1. monoclinic CoAs2, +0.5% uniaxial strain parallel to [010]: PET-OMat-S (machine-learned potential) volume 16 Å³ per atom; vs expt.: unstrained CoAs2 (P21/c): volume = 15.42 Å³/atom (diffraction)